Computed values

Al4SbAs3 (P-43m), Mn_Al by r2SCAN+rVV10 with HSE06 band edges => unpaired electron count at charge 0 4, unpaired electron count at charge -1 5
SnTaS4 (P21/m), Nb_Ta, 1 in 4 by HSE06+D3(BJ) => N(E) within ~0.4 eV of EF 0.119 states/eV per atom
BaP2TeS8 (R-3) by r²SCAN => principal component of the electric field gradient at the tellurium site 5.73 ×10²¹ V/m², Te quadrupolar asymmetry parameter ηQ 0.00
Nb3TiSi2Sn2 (P3m1) by PBEsol => N(E) within ~0.4 eV of EF 0.515 states/eV per atom
PdBaF4 (I4/mcm) by r²SCAN => principal component of the electric field gradient at the barium site 9.64 ×10²¹ V/m², Ba quadrupolar asymmetry parameter ηQ 0.00, abs(CQ) for Ba 55.0 MHz, highest nuclear quadrupole resonance frequency of barium 27.5 MHz, principal component of the electric field gradient at the fluorine site 13.6 ×10²¹ V/m², F quadrupolar asymmetry parameter ηQ 0.18
C8H12IN3 (P-1) by r2SCAN+rVV10 => cell volume per atom 11 Å³/atom; vs measured: volume 11.38 Å³/atom (143 K, diffraction)
stannite-type HgCu2SiTe4 by r2SCAN+rVV10 => mean onsite force constant of the copper atoms 71 N/m, mean onsite force constant of the mercury atoms 63 N/m, mean onsite force constant of the silicon atoms 169 N/m, mean onsite force constant of the tellurium atoms 130 N/m
PtNbZr2 (P4/mmm) by r²SCAN => average atomic basin volume of zirconium from Bader analysis 15.2 Å^3, average atomic basin volume of niobium from Bader analysis 21.7 Å^3, average atomic basin volume of platinum from Bader analysis 24.8 Å^3
La8Ge3Sb3 (C2) by r2SCAN+rVV10 => plasma frequency ωp 1.67 eV, r.m.s. Fermi speed 1.88 ×10⁵ m/s, product of electrical resistivity ρ and carrier mean free path λ 36.3 ×10⁻¹⁶ Ω m², plasma frequency along the direction where it is lowest 1.28 eV, largest principal value of ωp 2.00 eV, ρ × λ (best axis) 26.5 ×10⁻¹⁶ Ω m²
InOBr (Pmmn), at 300 K by r2SCAN+rVV10 => frequency ω at which the normalized cumulative κL of 100 nm grains reaches 50% 81 cm^-1, frequency ω at which the normalized cumulative κL of 100 nm grains reaches 90% 348 cm^-1
V2HfBa3O9 (C2), at 600 K by r2SCAN+U => lattice contribution to the thermal conductivity parallel to a 2.7 W m-1 K-1, lattice contribution to the b-axis thermal conductivity 2.8 W m-1 K-1, κL,c 2.8 W m-1 K-1
ZnAuAgTi (F-43m) by r²SCAN => average atomic basin volume of titanium from Bader analysis 10.4 Å^3, average atomic basin volume of silver from Bader analysis 18.3 Å^3, average atomic basin volume of gold from Bader analysis 22.7 Å^3, average atomic basin volume of zinc from Bader analysis 12.9 Å^3
AgCu5 (F-43m) by MS-B86bl => N(E) within ~0.2 eV of EF 0.327 states/eV per atom
Pa3CeK3Se8 (R-3m) by r2SCAN+rVV10 => resistivity × MFP, worst axis 136 ×10⁻¹⁶ Ω m², current spin polarization 100 %
In4NAs3 (R3m), -1.6% biaxial strain in the (0001) plane by HSE06 => cell volume per atom 24 Å³/atom
Rh3Zr3Hf2 (Immm) by PBEsol => cell volume per atom 18 Å³/atom